First-principles data

Li4CoPtO6 (C2)
functional: r2SCAN+U
magnetic moment: 0.08 μB/atom

Sn4Al2Ru (I4/mmm, tetragonal)
functional: r2SCAN
magnetic moment: 0.00 μB/atom

NiBa2F6 (P-3m1, trigonal)
functional: r2SCAN+U
magnetic moment: 0.00 μB/atom

Pd8V2Ge (Immm, orthorhombic)
functional: r2SCAN
magnetic moment: 0.00 μB/atom

Cu2Pd4Ni3 (C2/m, monoclinic)
functional: r2SCAN
magnetic moment: 0.40 μB/atom

Co3DyB2 (P6/mmm, hexagonal)
functional: r2SCAN
remark: 4f moments left out
magnetic moment: 0.00 μB/atom
measured: saturation moment per atom = 1.573 μB (magnetization at 4.2 K up to 7 T)

ZnCdKF6 (P312, trigonal)
functional: r2SCAN
magnetic moment: 0.11 μB/atom

TaMnGa (I4mm)
functional: r2SCAN
magnetic moment: 0.57 μB/atom

RuCr2Sr6O12 (C2/m, monoclinic)
functional: r2SCAN
magnetic moment: 0.10 μB/atom

Co4TiZr (F-43m, cubic)
functional: r2SCAN
magnetic moment: 0.68 μB/atom

MnPb2O4 (P-421c, tetragonal)
functional: r2SCAN+D4
remark: in its own antiferromagnetic order
magnetic moment: 0.00 μB/atom

GaPt2GeSe8 (P2/m, monoclinic)
functional: r2SCAN+D4
magnetic moment: 0.00 μB/atom

Ir4WV3 (Pmmm, orthorhombic)
functional: r2SCAN
magnetic moment: 0.00 μB/atom

Co8Si3Ge (Pm-3m, cubic)
functional: r2SCAN
remark: doubtful
magnetic moment: 0.38 μB/atom

NbCaO4 (P21/c, monoclinic)
functional: r2SCAN
magnetic moment: 0.00 μB/atom

Ga2AgAsSe2 (Cc, monoclinic)
functional: r2SCAN+rVV10
magnetic moment: 0.00 μB/atom

MnTlF3 (Pm-3m, cubic)
functional: HSE06
magnetic moment: 0.00 μB/atom

Pb5GaIn4 (P4/mmm, tetragonal)
functional: PBEsol
magnetic moment: 0.00 μB/atom

V3Rb2O8 (P4bm, tetragonal)
functional: r2SCAN+U
remark: the magnetic order is undecided
magnetic moment: 0.08 μB/atom

Fe4Pt5 (I4/mmm)
functional: r2SCAN
magnetic moment: 1.66 μB/atom

PdPt2Ru8Mn (Amm2, orthorhombic)
functional: r2SCAN+rVV10
remark: not the ground state
magnetic moment: 0.24 μB/atom

GaScTe2Se (P63/mmc, hexagonal)
functional: r2SCAN+rVV10
magnetic moment: 0.00 μB/atom

Ir5CoTa2 (Amm2, orthorhombic)
functional: r2SCAN
magnetic moment: 0.00 μB/atom

Y6O10 (P21/c, monoclinic)
functional: r2SCAN
magnetic moment: 0.00 μB/atom